formula & symmetry & system & theory & remark & computed band gap [eV] & experiment \\
\hline
As1 Mn1 O6 Pd1 & C2/c & - & hybrid DFT (HSE06) & - & 1.56 & - \\
calcium pyrovanadate (Ca$_{2}$V$_{2}$O$_{7}$) & P$\bar{1}$ & - & hybrid DFT (HSE06) & - & 4.56 & band gap = 2.67 eV (powder, UV-visible absorption edge) \\
guanine (C$_{5}$H$_{5}$N$_{5}$O) & P2$_{1}$/c & - & hybrid DFT (HSE06) & - & 3.92 & - \\
K1 Li1 P2 Si1 & C2/m & - & hybrid DFT (HSE06) & - & 1.13 & - \\
CsErZnTe3 & Cmcm & - & r2SCAN0 & 4f levels left out & 3.05 & band gap = 2.12 eV (approximate value) \\
Ca2 O6 Sr1 Te1 & R$\bar{3}$ & - & GW (G0W0 from HSE06) & - & 6.43 & - \\
Ba4 Fe1 Nb1 O8 & P2$_{1}$/c & - & hybrid DFT (HSE06) & - & 3.97 & - \\
AgCoPtO4 & Imma & - & hybrid DFT (HSE06) & - & 2.39 & - \\
In1 Pd2 Ti2 & P4/mbm & (100) surface plane, film 7.4 angstroms in thickness & hybrid DFT (HSE06) & - & 0.00 & - \\
Co1 Ge1 Ti1 & P6$_{3}$/mmc & - & DFT (LDA) & - & 0.00 & - \\
Cu3 In2 & R$\bar{3}$m & - & DFT-PBEsol & - & 0.00 & - \\
magnesium indium selenide (MgIn$_{2}$Se$_{4}$) & Imma & - & an optimally tuned hybrid with spin-orbit coupling & - & 1.23 & - \\
Cu1 Hf1 Pd1 Sn2 & I$\bar{4}$m2 & - & r2SCAN+SOC & - & 0.00 & - \\
InAlP2 & P3m1 & +1.5% biaxial strain in the (0001) plane & DFT (LDA) & - & 1.42 & Al0.5In0.5P (alloy, F-43m): smallest direct gap = 2.69 eV (film, 5 K) \\
CaSeO3 & P21/c & - & GW (G0W0 from r2SCAN) & - & 7.07 & - \\
Al1 Cr2 Ga2 La3 O12 & P1 & - & hybrid DFT (HSE06) & - & 4.30 & - \\
Er2 La1 Na3 Te6 & C2/m & - & r2SCAN+rVV10 & 4f levels left out & 1.61 & - \\
zincblende cobalt mononitride & - & at a pressure of 12 GPa & hybrid DFT (HSE06) & - & 0.00 & - \\
Cd1 Cs1 F4 Rb1 & I4mm & - & hybrid DFT (HSE06) & - & 6.01 & - \\
Al$_{1.75}$As$_{0.25}$O$_{3}$ & R$\bar{3}$c & random substitutional alloy & hybrid DFT (HSE06) & - & 4.13 & - \\
Al2 Mo1 O6 & P4$_{2}$/mnm & - & hybrid DFT (HSE06) & - & 2.21 & - \\
Sr2GeS4 & Pnma & - & hybrid DFT (HSE06) & - & 3.73 & - \\
In3 Na3 O8 Sn1 & R$\bar{3}$m & - & hybrid DFT (HSE06) & - & 3.80 & - \\
Ge1 Si1 Sr1 Zn2 & Fmm2 & - & DFT-PBEsol & - & 0.00 & - \\
S2 Se1 Y2 & Immm & using the Bi$_{2}$S$_{2}$Se cell parameters & DFT (LDA) & - & 1.86 & - \\
SrMg5Ge3 & Pnma & - & DFT (r2SCAN) & - & 0.19 & - \\
tetragonal germania & - & [110] axis strained uniaxially by +1% & r2SCAN-L & - & 1.75 & unstrained GeO2 (rutile, P42/mnm): band gap = 4.68 eV \\
Be1 Hg4 Se5 & I$\bar{4}$ & - & HISS+SOC & - & 0.85 & - \\
F6 H1 Ru1 & P$\bar{1}$ & - & hybrid DFT (HSE06) & - & 3.17 & - \\
Pb4 S6 Si1 & Cc & - & hybrid DFT (HSE06) & - & 2.31 & - \\
Li2 Na1 Sb1 & R3m & - & DFT (r2SCAN) & - & 1.04 & - \\
Ga2 In1 N4 Sc1 & P3m1 & - & mBEEF & - & 1.56 & - \\